DFT results

formula & symmetry & theory & remark & heat of formation [eV atom⁻¹] & experiment \\
\hline
C$_9$H$_{16}$N$_2$O$_6$ & Cc, #9 & r²SCAN+rVV10 & - & -0.51 & - \\
Ba2Fe2O5 & P4/mmm & r²SCAN+U & - & -2.32 & - \\
ScTaZr6 & P-6m2 & LDA & doubtful: it includes the strain energy of another functional's geometry & 0.09 & - \\
Y6In2GaP3 & C2/m & r²SCAN & - & -1.18 & - \\
Y$_2$SbTe & Fd-3m, #227 & PET-MAD-S 1.6 (machine-learned potential) & - & -1.52 & - \\
LaAu$_5$ & P6/mmm, #191 & r²SCAN+D3(BJ) & - & -0.48 & - \\
Nd$_2$Zn$_6$Ge$_3$ & P-62m, #189 & r²SCAN & - & -0.48 & - \\
diniobium nitride (Nb$_2$N) & I4$_1$/amd, #141 & rSCAN & doubtful: it includes the strain energy of another functional's geometry & -1.00 & Nb2N (phase not stated): formation enthalpy = -256 kJ/mol \\
Ca$_2$Ga$_2$Se$_2$S$_3$ & P-3m1, #164 & HSE06+D3 & - & -1.49 & - \\
Pb$_3$BeS$_2$Se$_2$ & R3m, #160 & GGA-PBEsol & - & -0.40 & - \\
tantalum dioxide (TaO$_2$) & P-3m1, #164 & HSE06+D3(BJ) & - & -2.23 & - \\
nickel monoboride (NiB) & I4$_1$/amd, #141 & r²SCAN & - & -0.23 & NiB (Cmcm): formation enthalpy = -46 kJ/mol (quoted from thermochemical reference data) \\
AuBi2Te & R-3m & GGA-PBEsol & doubtful: it relaxed to a cell whose proportions differ from the given one's by over 8% & -0.08 & - \\
AuY$_{6}$Te$_{3}$S$_{2}$ & C2/m, No. 12 & r²SCAN+rVV10 & - & -1.72 & - \\
SrLaAuTe$_3$ & Pnma, #62 & r²SCAN & - & -1.47 & - \\
In$_2$Ga$_3$O$_6$N & P3m1, #156 & r²SCAN & - & -1.74 & - \\
Cs$_4$WF$_{10}$ & I4, #79 & r²SCAN & - & -2.98 & - \\
beta-LiPb & Pm-3m & r²SCAN & - & -0.32 & formation enthalpy = -61.2 kJ/mol (β-brass type, 298 K) \\
MgAl$_2$GeO$_6$ & R3, #146 & LAK & doubtful: it includes the strain energy of another functional's geometry & -2.85 & - \\
TaMo$_2$Te$_2$Se$_4$ & P3m1, #156 & r²SCAN+rVV10 & - & -0.56 & - \\
Mg8SeTe7 & Fmm2 & GGA-PBEsol & - & -0.87 & - \\
Cs$_4$(CN)Cl$_3$ & Aem2, #39 & r²SCAN & - & -1.62 & - \\
LuCo(CO3)2 & R-3 & r²SCAN+U & - & -1.98 & - \\
Nb$_2$ZnAl$_3$ & R-3m, #166 & LDA & doubtful: it includes the strain energy of another functional's geometry & -0.34 & - \\